Measured properties

[lab-measured] MgCO3 (R-3c, hexagonal axes, 30 atoms per cell, 297 K, diffraction): volume of the unit cell = 279.4 Å³
[lab-measured] RbCrF5 (Pmc21, Z = 4, 200 K, diffraction structure determination): volume of the unit cell = 429.7 Å³
[lab-measured] CsLuNb6Cl18 (P-31c, 52 atoms per cell, diffraction): volume of the unit cell = 1255 Å³
[lab-measured] Mg2Ni3P (R-3m, hexagonal axes, 18 atoms per cell, X-ray diffraction): volume of the unit cell = 234.6 Å³